Calculated properties

Task: estimate the PBEsol result for triclinic Cs2NaLi2Br5 (P1, #1) (ordered Cm structure).
Answer: cell volume per atom 32.6 Å^3/atom

Q: What does r2SCAN give for tetragonal KSnTe2 (I4/mcm, #140)?
A: The cell volume per atom is 35.4 Å^3/atom.

Q: What does LAK give for skutterudite cobalt triarsenide?
A: The cell volume per atom is 18.1 Å^3/atom.
In the lab, it shows a volume of 17.20 Å³/atom (diffraction).

Q: What does r2SCAN+rVV10 give for orthorhombic C5H3Br2N (Pnma, #62)?
A: The cell volume per atom is 13.9 Å^3/atom.
Measurements on C5H3Br2N (Pnma) find a volume of 14.37 Å³/atom (90 K, diffraction).